SrCaNCl in R-3m by HSE12s => calculated min. direct gap 3.212 eV
chalcopyrite AgInS2, biaxially strained by +2.25% in the (001) plane by PBE0-1/3 => calculated min. direct gap 2.775 eV; vs lab value: unstrained AgInS2 (chalcopyrite, I-42d): band gap = 1.9 eV (direct, at unspecified low temperature, electroreflectance)
Ag3PTe4 in Pmn21, (100) surface, 4.3 Å film by HSE03 => calculated min. direct gap 1.018 eV
LiBeAs in P6_3mc by HSE => calculated min. direct gap 2.489 eV
ScGa2Al2N5 in R3m, +0.5% biaxial strain in the (0001) plane by HSE12 => calculated min. direct gap 4.189 eV, strain energy 0.776 meV per atom, mean in-plane stress σ∥ (positive = tensile) 2.146 GPa
Gd2S3-type Sc2O3, (100)-oriented surface, d_slab = 11.2 Å by HSE => calculated min. direct gap 4.273 eV; vs lab value: bulk Sc2O3 (cubic, Ia-3): band gap = 6.0 eV
BaLuO6I in P312 by BLYP => calculated min. direct gap 1.171 eV
AgCu2AsSe4 in Pmn2_1 by HSE => calculated min. direct gap 0.395 eV
NaGeO6I in P312 by r²SCAN+D3(BJ) => calculated min. direct gap 3.707 eV
CdI2-type GeI2 in P-3m1 by HSE => calculated min. direct gap 2.626 eV; vs lab value: band gap = 2.59 eV (optical measurement)
SiH3I in Pmn2_1, at 1.5 GPa by rVV10 => calculated min. direct gap 2.578 eV
AgHg2BSe4 in I-4, +1.6% biaxial (001) strain at constant perpendicular cell length by HSE => calculated min. direct gap 0.560 eV, strain energy 4.812 meV per atom, mean in-plane stress σ∥ (positive = tensile) 1.956 GPa